TiNb2Mo3 (Cmmm), +1.5% biaxial strain in the (010) plane, other dimensions held by BEEF-vdW => density of states within about 0.2 eV of the Fermi level 1.152 states/eV per atom, energy relative to the unstrained cell 8.558 meV/atom, mean in-plane stress, positive in tension 5.870 GPa
CuZnP2O7 (P-1) by r²SCAN => electron mass (at 8° from [110]) 10 m_e, electron mass (at 10° from [1−10]) 15 m_e
ordered In0.5Al0.5S (I-42d) by LDA (remark: doubtful: it relaxed to a cell whose proportions differ from the given one's by over 8%) => hole mass (harmonic mean over directions) 0.418 m_e
Li2PdO3 (C2/m) by r²SCAN => density 5.179 g/cm³, mean distance to the nearest neighbour 2.032 Å, lattice constant a 5.111 Å, lattice constant b 8.839 Å, lattice constant c 5.074 Å, β of the conventional cell 109.7 ° [experiment: a = 5.121, b = 8.844, c = 5.109 Å (X-ray powder diffraction, on the paper's own axes)]
Nb4VGe3 (I4/mcm) by r²SCAN => volume 16.2 Å³/atom
Be2Ge3O8 (Pmn2_1), temperature: 300 by r²SCAN => lattice thermal conductivity in its best direction at 300 K by the Boltzmann equation in r2SCAN 27.78 W/(m K), mean lattice thermal conductivity with one isotope of each element at 300 K by the Boltzmann equation in r2SCAN 18.26 W/(m K), share of the heat-carrying phonons' scattering that is by four-phonon collisions at 300 K by the Boltzmann equation in r2SCAN 5.0 %, free path beyond which half of the heat is carried at 300 K by the Boltzmann equation in r2SCAN 49.8 nm, lattice thermal conductivity along a at 300 K by the Boltzmann equation in r2SCAN 27.78 W/(m K), lattice thermal conductivity along b at 300 K by the Boltzmann equation in r2SCAN 9.61 W/(m K)
MgCo5Al4 (P4/mmm) by r²SCAN => electrons per atom (filled shells, Co 3d) 8.1, band centre from the Fermi level (filled shells, Co 3d) -1.67 eV, electrons per atom (filled shells, Al 3p) 2.4, band centre from the Fermi level (filled shells, Al 3p) -4.14 eV
CaSc2PaS6 (R3) by r²SCAN => electron density of states mass 8.7 m_e, effective density of conduction states at 300 K 6.4e+20 per cm³, distance to the next conduction band of its spin 0.04 eV, distance to the conduction bottom of the other spin 0.13 eV, hole density of states mass 19 m_e, effective density of valence states at 300 K 2.1e+21 per cm³
KBaFeWO5F (C2) by r2SCAN+U => calculated band gap 2.26 eV
Zn2GeSe4 (I-4) by r2SCAN+rVV10 => volume 23.4 Å³/atom
TiGeTe3 (Pnma) by r2SCAN+rVV10 => quadrupole coupling size (Ge) 10.9 MHz, highest NQR line (Ge) 1.71 MHz
LaTcO4Cl (C2/m) by r²SCAN => energy above hull 29 meV/atom, cohesive energy 5.60 eV/atom, density 4.13 g/cm³
La4Ir2I3 (R-3m) by vdW-DF3-opt2 => density 7.49 g/cm³, energy above competing phases 196 meV/atom, states at Fermi level 0.88 per eV per atom
KLiAgVTe4 (I-4) by PBEsol+DMFT => largest lasting moment of a d shell in the paramagnet 0.147 μB, largest instantaneous moment of a d shell 1.859 μB
W (Im-3m) by HSE06 => Debye temperature 404 K [experiment: Debye temperature = 405 K (calorimetric, low-temperature limit)]
In4Ti3Br12 (Cm) by r2SCAN+U+rVV10 => electron density of states mass 7.3 m_e, effective density of conduction states at 300 K 5e+20 per cm³, distance to the next conduction band of its spin 0.01 eV, hole mass 17 m_e, hole density of states mass 8.2 m_e, effective density of valence states at 300 K 5.9e+20 per cm³
Cu3ZnCo4O12 (Im-3) by r2SCAN+U => electrons per atom (filled shells, O 2p) 5.0, band centre from the Fermi level (filled shells, O 2p) -3.61 eV
La4Cu3MoO12 (P21/m), (011) surface, ending in O over 2 O and La2MoO, from the bulk band edges by HSE06 => surface ionization energy 7.04 eV
CaCuAu11 (C2/m) by r²SCAN => volume 18.6 Å³/atom
BaPdS2 (Cmcm), phosphorus substituting for sulfur (PS), in the growth that favours it most by r2SCAN+rVV10 with HSE06 band edges => formation energy with Fermi level in mid gap 2.15 eV
LiZr2N3 (Immm) by r²SCAN => energy of the cheapest swap of two unlike atoms 1.47 eV
chalcopyrite MgSiAs2 (I-42d) by r2SCANh => calculated least direct gap 1.95 eV, density 3.61 g/cm³, energy above competing phases -23 meV/atom [experiment: band gap = 1.83 eV]
alpha-Al2O3 (R-3c), zirconium–zirconium defect pair (ZrAl–ZrAl) by PBE0 => binding energy (positive if they attract) (Zr_Al(+1) + Zr_Al(+1) → Zr_Al–Zr_Al(+2)) -0.31 eV, binding energy (positive if they attract) (Zr_Al(0) + Zr_Al(+1) → Zr_Al–Zr_Al(+1)) 0.90 eV, binding energy (positive if they attract) (Zr_Al(0) + Zr_Al(0) → Zr_Al–Zr_Al(0)) 1.48 eV, binding energy (positive if they attract) (Zr_Al(-1) + Zr_Al(0) → Zr_Al–Zr_Al(-1)) 2.27 eV, binding energy (positive if they attract) (Zr_Al(-1) + Zr_Al(-1) → Zr_Al–Zr_Al(-2)) 1.91 eV
Y5Bi4Te (I4/m) by r2SCAN+rVV10 => states at Fermi level with spin-orbit coupling 0.24 per eV per atom
pyrite-type NiS2 by r²SCAN => largest atomic moment 1.31 μB, magnetisation 0.00 T, lead of parallel spins over the best other order -90 meV per magnetic atom [experiment: ordered moment = 1.17 μB (for Ni)]
Ba5CaTe6 (C2/m) by r2SCAN+rVV10 and r2SCAN => hole Frohlich coupling 2.02, hole polaron binding 38 meV, hole polaron mass 0.86 m_e, mean longitudinal polar phonon 18 meV
C10H5BrCl2N2 (P2_1) by r2SCAN+rVV10 => distance to the next valence band 0.09 eV
La2Ni4CoSi3 (P-4m2), +1.8% shear strain between [100] and [001] by PBEsol+DMFT => largest lasting moment of a d shell in the paramagnet 1.448 μB, largest instantaneous moment of a d shell 1.799 μB
KRuAsO6 (P312) by r²SCAN => calculated least direct gap 0.35 eV
BiFeF6 (R-3) by r2SCAN+U => formation energy -2.58 eV/atom
PbPdCl4 (I-4m2) by r2SCAN+rVV10 => field gradient Vzz (Pb) -3.24 ×10²¹ V/m², field gradient's asymmetry (Pb) 0.00, field gradient Vzz (Cl) -15.6 ×10²¹ V/m², field gradient's asymmetry (Cl) 1, quadrupole coupling size (Cl) 30.8 MHz, highest NQR line (Cl) 17.7 MHz
TeI4 (P-1), chlorine substituting for iodine (ClI) (1-fold site), 1 in 24 by SOGGA (remark: doubtful: it includes the strain energy of another functional's geometry) => substitution energy -0.33 eV